DFT results

DFT (r2SCAN) predicts that NbV2O7 [R-3m] has a site magnetic moment (max.) of 0.30 μB, a magnetisation μ0M of 0.06 T, an absolute value of the spin polarization at EF of 95 % and a lowest energy among non-FM spin configurations, referenced to FM of 8 meV per magnetic atom. DFT (r2SCAN) predicts that NiMnI2 [R3m] (remark: the magnetic order is undecided) has a site magnetic moment (max.) of 4.14 μB, a magnetisation μ0M of 0.00 T and a lowest energy among non-FM spin configurations, referenced to FM of 0.0 meV per magnetic atom. DFT-PBE gives KCrSe2 [Fd-3m] a site magnetic moment (max.) of 3.01 μB, a magnetisation μ0M of 0.37 T and a lowest energy among non-FM spin configurations, referenced to FM of 38 meV per magnetic atom. In the lab, KCrSe2 (R-3m) shows a saturation moment per atom of 0.6825 μB (in a saturating field, 2 K, vibrating-sample magnetometry). DFT (r2SCAN) predicts that MnFeS2 [Pna2_1] has a site magnetic moment (max.) of 4.09 μB, a magnetisation μ0M of 0.14 T and a lowest energy among non-FM spin configurations, referenced to FM of -215 meV per magnetic atom.